{"compound": "Ge2SbSe3", "space_group": "P-1", "system": "neutral Se vacancy (next to 3 Ge), 36-atom cell", "method": "rVV10", "density of states within about 0.4 eV of the Fermi energy [states/eV per atom]": 0.239}
{"compound": "KLaS2 (potassium lanthanum sulfide)", "space_group": "No. 166", "system": "substitutional zirconium impurity at the lanthanum site, defect formation energy minimized over growth conditions", "method": "r2SCAN+rVV10 with HSE06 band edges", "remark": "further charges may be stable", "formation energy at the VBM for charge state +1 [eV]": -2.21, "formation energy at the VBM for charge state 0 [eV]": 0.52, "formation energy at the VBM for charge state -1 [eV]": 4.24, "formation energy at the VBM for charge state -2 [eV]": 8.03}
{"compound": "3C-carborundum", "system": "substitutional ruthenium impurity at the silicon site", "method": "DFT-HSE06", "(2+/+) defect level above the top of the valence band [eV]": 0.03, "(2+/+) defect level below the bottom of the conduction band [eV]": 2.20, "(+/0) defect level above the top of the valence band [eV]": 0.80, "(+/0) defect level below the bottom of the conduction band [eV]": 1.43}
{"compound": "Cu4HfS4 (copper hafnium sulfide)", "space_group": "No. 121", "method": "DFT-r2SCAN", "S quadrupolar coupling constant CQ (absolute value) [MHz]": 3.89, "position of the highest-frequency peak in the sulfur NQR spectrum [MHz]": 1.95}
{"compound": "MgSc2Te4 (magnesium scandium telluride)", "space_group": "No. 227", "system": "(111) face", "method": "r2SCAN+rVV10", "surface energy σ [J m-2]": 0.64}
{"compound": "CsPdPS4", "space_group": "No. 140", "method": "DFT-HSE06", "calculated band gap Eg [eV]": 2.70}
{"compound": "SrLaMnTaO6", "space_group": "No. 7", "method": "r2SCAN+U", "elastic stiffness constant C44 [GPa]": 82.9, "elastic stiffness constant C55 [GPa]": 74.8, "elastic stiffness constant C66 [GPa]": 55.8, "elastic stiffness constant C15 [GPa]": 1.8, "elastic stiffness constant C25 [GPa]": -4.3, "elastic stiffness constant C35 [GPa]": 4.6}
{"compound": "Mg3AuGa3Ge2 (magnesium gold gallium germanide)", "space_group": "No. 189", "method": "rVV10", "ΔEf [eV per atom]": -0.16}
{"compound": "Y3AgGeS7", "space_group": "No. 173", "method": "r2SCAN shifted to the HSE06 gap", "RI (long-wavelength limit)": 2.61, "high-frequency dielectric constant": 6.81, "589 nm refractive index": 2.77, "long-wavelength birefringence": 0.016, "double refraction for 589 nm light": 0.026, "Abbe number Vd": 13}
{"compound": "spinel zinc rhodate", "system": "pH: 7", "method": "a Pourbaix diagram (r2SCAN, with tabulated energies of ions and oxides)", "Pourbaix decomposition energy at pH 7 and 1.23 V [eV per atom]": 0.15, "mole fraction of constituent elements other than O and H leached or evolved as gas at 1.23 V, pH 7 [%]": 33, "volume of oxygen-bearing solid decomposition products relative to the original volume at 1.23 V and pH 7": 0.8}
{"compound": "In2O3-HfO2-SiO2 glass (molar ratio 41.8:34:24.1)", "method": "r2SCAN+rVV10", "remark": "a learned potential made the glass; this method failed its lab check; its conductivities tend to be low", "Allen–Feldman κ at 600 K [W/m·K]": 0.781}
{"compound": "Ba2NiPd3Sn4 intermetallic", "space_group": "No. 115", "method": "DFT-r2SCAN", "ΔEf [eV per atom]": -0.65}
{"compound": "Ge5Te6", "space_group": "No. 166", "method": "DFT-r2SCAN", "energy of the highest-frequency phonon mode [meV]": 25}
{"compound": "HoBiBr6 (holmium bismuth bromide)", "space_group": "No. 5", "method": "r2SCAN+rVV10", "remark": "4f levels left out", "energy above the convex hull [meV atom⁻¹]": 0.0, "density [g cm⁻³]": 5.12, "SOC-corrected formation energy [eV per atom]": -1.428}
{"compound": "InAlAsSb", "space_group": "No. 25", "system": "(100) in-plane biaxial strain of -3.6%", "method": "PET-MAD-S 1.6 (machine-learned potential)", "E(ε) − E(0) [meV atom⁻¹]": 25.38, "⟨σ∥⟩ (tension positive) [GPa]": -4.034}
{"compound": "BaOsN3 (barium osmium nitride)", "space_group": "No. 26", "method": "DFT-PBEsol", "cell volume per atom [Å³/atom]": 18.2}
{"compound": "SiO2 (silicon dioxide)", "space_group": "No. 72", "method": "DFT-r2SCAN", "cell volume per atom [Å³/atom]": 12.9, "observed": "SiO2 (P3221): volume = 12.55 Å³/atom (diffraction)"}
{"compound": "Y2Co intermetallic", "space_group": "No. 12", "method": "DFT-r2SCAN", "Neel temperature [K]": 433, "T_MFA [K]": 572, "ΘCW [K]": 324}
{"compound": "RbPaVO4 (rubidium protactinium vanadium oxide)", "space_group": "No. 74", "method": "r2SCAN+U shifted to the HSE06 gap", "index of refraction for a-polarized light (589 nm)": 1.92, "index of refraction for b-polarized light (589 nm)": 2.09, "real part of the refractive index for E ∥ c at 589 nm": 2.07}
{"compound": "CuMn2(PO4)3", "space_group": "No. 2", "method": "r2SCAN+U", "elastic stiffness constant C44 [GPa]": 49.8, "elastic stiffness constant C55 [GPa]": 39.2, "elastic stiffness constant C66 [GPa]": 57.5, "elastic stiffness constant C14 [GPa]": 6.5, "elastic stiffness constant C15 [GPa]": -9.7, "elastic stiffness constant C16 [GPa]": 3.8}
{"compound": "Nd2Tl intermetallic", "space_group": "No. 194", "method": "DFT-r2SCAN", "L*": 76, "color coordinate a*": -3, "b*": 5, "CIELAB chroma C*": 6}
{"compound": "Ag2HgSiTe4", "space_group": "No. 121", "method": "r2SCAN+rVV10", "average Bader volume per Ag atom [Å³]": 24.9, "average Bader volume per Hg atom [Å³]": 29.9, "average Bader volume per Si atom [Å³]": 16.9, "average Bader volume per Te atom [Å³]": 37.9}
{"compound": "tetragonal AgTaF6(001) grown on cubic Rb2PtCl6(100)", "method": "r2SCAN+rVV10", "interfacial work of separation [J m-2]": 0.49, "closest atomic contact across the interface [Å]": 2.51, "interface dipole [eV]": 1.93}
{"compound": "TaON (tantalum oxide nitride)", "space_group": "No. 12", "system": "conduction electrons", "method": "r2SCAN + spin-orbit coupling", "thermoelectric power (TEP) at 300 K with doping of 1e+18 per cubic centimetre [uV/K]": -617, "thermoelectric power (TEP) at 300 K with doping of 1e+19 per cubic centimetre [uV/K]": -420, "thermoelectric power (TEP) at 300 K with doping of 1e+20 per cubic centimetre [uV/K]": -226, "thermoelectric power (TEP) at 300 K with doping of 1e+21 per cubic centimetre [uV/K]": -67}